crystal, space group, system, method, remark, result, expt.
Cs₂LiAlH₆, P3̄m1, -, DFT (r2SCAN), -, bulk elastic modulus 20 GPa, -
C₉H₁₃F₆N₂O₂PRu, P1, -, r2SCAN+rVV10 shifted to the HSE06 gap, -, refractive index extrapolated to infinite wavelength 1.66; electronic part of the relative permittivity (εel) 2.77; 589 nm refractive index 1.69; optical birefringence (λ → ∞) 0.146; 589 nm birefringence 0.167; Abbe number 39, -
crystalline Zr3MoN4 on amorphous HfSiO4, -, -, r2SCAN with HSE06 band edges, a learned potential made the glass; doubtful, Schottky barrier height for holes 4.752 eV, -
MgAl₂HfO₆, R3, -, HSE06+BSE, -, electron–hole binding energy of the lowest direct excitonic state 0.763 eV; EX (lowest bright state) 6.181 eV; index of refraction at 589 nm (excitons included) 1.974, -
amorphous In₀.₆₁Si₀.₂Mg₀.₁₉O₁.₅₀₅, -, -, r2SCAN+rVV10, a learned potential made the glass, optical relative permittivity ε_opt 3.69; total static dielectric constant 14.4, -
Zr2Ag, Cmcm, -, DFT (r2SCAN), -, Re(ε) at 633 nm -6.6; imaginary permittivity ε″ at 633 nm 24, -
Ge-I, -, V_{Ge}–Sn_{Ge} pair, hybrid DFT (HSE06), -, "E_bind (Fermi energy at the valence band edge, positive if bound) 0.76 eV; E_bind (Fermi energy at mid-gap, positive if bound) 0.92 eV; E_bind (Fermi energy at the conduction band edge, positive if bound) 0.72 eV; E_bind (neutral pair from neutral constituents, positive if bound) 0.76 eV", -
Y₂Au₂Bi, P4/mbm, -, r2SCAN+rVV10, "metallic, and in good metals electrons carry most of the heat", Pugh's ratio B/G 3.25; longitudinal sound velocity vL 3.41 km s⁻¹; transverse speed of sound 1.59 km s⁻¹; Debye-averaged speed of sound 1.79 km s⁻¹; Debye characteristic temperature 185 K; minimum lattice thermal conductivity κ_min 0.44 W m⁻¹ K⁻¹, -
delta1-MoN, -, -, DFT (r2SCAN), -, bulk elastic modulus 371 GPa, "MoN (hexagonal delta, P63mc): bulk modulus 335 GPa (powder, synchrotron XRD in diamond-anvil cell)"
Rb2LiTiBr6, C2/m, -, r2SCAN+U+rVV10, -, net magnetic moment μ 0.10 μB/atom, -
MnIn5, I4/mcm, -, DFT (r2SCAN), -, cell volume per atom 24.1 A^3/atom, -
Y4Al2O9, P21/c, "Y on Al's site, site 4e at 0.35 0.68 0.89", r2SCAN with HSE06 band edges, -, number of unpaired electrons per defect of charge +2 0.00; number of unpaired electrons per defect of charge +1 1; number of unpaired electrons per defect of charge 0 0.00; number of unpaired electrons per defect of charge -1 1; number of unpaired electrons per defect of charge -2 0.00, -
GdPdSn₂, P4/nmm, -, optPBE-vdW, -, net magnetic moment μ 1.76 μB/atom, -
ScHf₂NiIr₂Al₃, Amm2, -, DFT (r2SCAN), -, zz component of the Ni electric-field-gradient tensor in its principal axis system 3.78 ×10²¹ V/m²; EFG asymmetry parameter η at the Ni site 0.12; magnitude of CQ(Ni) 14.8 MHz; max. NQR freq. (Ni) 7.43 MHz, -
Mg₂V₂O₇, C2/m, -, B3LYP, -, computed VBM–CBM gap 4.17 eV, -
Zr₂Pt₂GaBi, I4̄2d, point defect V_{Ga}, r2SCAN with HSE06 band edges, further charges may be stable, (0/1-) charge transition level above the VBM 0.72 eV; (0/1-) charge transition level below the CBM 0.53 eV; (1-/2-) charge transition level above the VBM 0.81 eV; (1-/2-) charge transition level below the CBM 0.44 eV; (2-/3-) charge transition level above the VBM 0.96 eV; (2-/3-) charge transition level below the CBM 0.28 eV, -
orthorhombic AlInN₂ (110) [wurtzite (10-10)]/monoclinic hafnium oxide (101̄) heterojunction, -, -, r2SCAN+rVV10 with HSE06 band edges, -, band offset VBM(AlInN₂) − VBM(HfO₂) 1.02 eV; band offset CBM(AlInN₂) − CBM(HfO₂) -2.13 eV, -
Al₄(P₂S₆)₃, C2, "point defect V_{S}, Wyck. 4c, x/a = 0.08, y/b = 0.02, z/c = 0.76", r2SCAN+rVV10 with HSE06 band edges, further charges may be stable, number of unpaired electrons per defect of charge +1 1; number of unpaired electrons per defect of charge 0 0.00, -
Y₆O₃N₂, C2/m, -, DFT (PBEsol), -, bulk elastic modulus 137 GPa, -
Pb₃AlF₉·H₂O, P1̄, -, DFT (r2SCAN), without LO-TO splitting, highest Γ-point phonon frequency 3499 1/cm, -
NiHfTeO6, P-31c, -, r2SCAN+U shifted to the HSE06 gap, -, index of refraction at 589 nm for light polarized perpendicular to the c-axis 2.07; refractive index along the c axis at 589 nm 1.95, -
BaCoPuSe₃, Cmcm, -, r2SCAN+rVV10, -, ΔHf -1.62 eV/atom, -
bixbyite Ga₂O₃, -, -, hybrid DFT (HSE06), -, computed smallest direct gap 4.44 eV; computed band gap with SOC 4.32 eV, "Ga2O3 (monoclinic, C2/m): band gap 4.9 eV; Ga2O3 (β, C2/m): smallest direct gap 4.9 eV (ARPES)"
K₂CuCl₃, Pnma, -, r2SCAN+rVV10 shifted to the HSE06 gap, -, direct absorption edge (α = 1 μm⁻¹) 4.14 eV; computed absorption edge offset above Eg 0.07 eV; absorption coefficient at 589 nm from direct transitions 0.00 per μm; ideal solar conversion efficiency of a 0.5 micron thick PV cell without phonon-assisted absorption 0.0 %, -